crystal & space group & case & lab value & theory & remark & result \\
\hline
anti-K2NiF4-type Sr₄P₂O & - & - & - & r2SCAN+rVV10 & - & m_e* (DOS) 0.36 m₀; N_C (300 K) 5.5e+18 cm^-3; energy separation to the next conduction band 0.76 eV; hole mass 1.2 m₀; m_h* (DOS) 2.2 m₀; effective density of states at the valence band edge at 300 K 8.2e+19 cm^-3 \\
rutile SnO2 & P42/mnm & F on O's site next to Ta on Sn's site & - & HSE06 & shallow levels aren't counted & only stable charge state 2 e \\
silver deposited on In₂AsP(110) & - & - & - & r2SCAN & - & γ_int 0.724 J m⁻² \\
intermetallic V₄WIr₅ & P4/mmm & - & - & r2SCAN & - & magnetization 0.14 T; spin polarization at E_F -1 % \\
Ca2SnO4 & Pbam & interstitial Sn, in the growth that favours it most & - & r2SCAN with HSE06 band edges & further charges may be stable & formation energy at the VBM for charge state +4 -5.65 eV; formation energy at the VBM for charge state +3 -3.14 eV; formation energy at the VBM for charge state +1 2.77 eV; formation energy at the VBM for charge state 0 6.14 eV; formation energy at the VBM for charge state -1 9.99 eV \\
CaB₂C₂ & Pnnm & - & - & PET-OMAD-S (machine-learned potential) & - & formation enthalpy -0.2 eV per atom \\
PdAg5 & P2/m & - & - & PBEsol & - & density of states within about 0.4 eV of the Fermi energy 0.271 states/eV per atom \\
intermetallic SrMg₂In₆ & Immm & (100)-oriented surface, 6.7 Å slab & - & PBEsol & doubtful: the cells may differ in a second way, such as a distortion that only some of them made, so their differences needn't come from the stated change & workfunction 3.6 eV \\
calcium cobalt niobium oxide Ca₂CoNbO₆ & P2₁/m & - & - & HSE06 & - & largest sphere-integrated Co moment magnitude 3.07 μB \\
ScMgRh4 & F-43m & - & - & r2SCAN & - & elastic tensor component C11 254 GPa; elastic tensor component C12 142 GPa; elastic tensor component C44 97.8 GPa \\
cesium silver europium chloride Cs₂AgEuCl₆ & Fm3̄m & - & - & HSE06 & - & calculated smallest direct gap 1.12 eV \\
amorphous Mo₅₉Nb₂₅Ti₁₆ & - & - & - & r2SCAN & a learned potential made the glass; some cells are partly ordered & harmonic specific heat at 100 K 0.182 J/(g K); harmonic specific heat at 150 K 0.229 J/(g K); harmonic specific heat at 200 K 0.251 J/(g K); harmonic specific heat at 250 K 0.263 J/(g K); harmonic specific heat at 300 K 0.269 J/(g K); harmonic specific heat at 400 K 0.276 J/(g K) \\
trigonal magnesium bromide (0001) on a monoclinic indium germanate (010) substrate & - & - & - & r2SCAN+rVV10 & - & ideal work of separation 0.328 J m⁻²; shortest distance across the interface 2.90 Å; interface dipole (ID) -0.628 eV \\
K₃GeTe₃ & C2/c & - & volume 37.66 Å³/atom (diffraction) & r2SCAN+rVV10 & - & V/N 37 Å³ per atom \\
amorphous WO3 & - & Re on W's site, mean over sites & - & HSE06 & this method missed its lab check; a learned potential made the glass; only 3 of 6 sites gave a value & unrelaxed charge transition level from E_VBM, +1 → 0 in the +1 geometry 3.38 eV; E_c − E_vert(+1→0) 0.33 eV \\
Sc2SnSi3O11 & P1 & - & - & HSE06+D3(BJ) & - & softest optical mode frequency at q = 0 (negative if unstable) 65.31 1/cm \\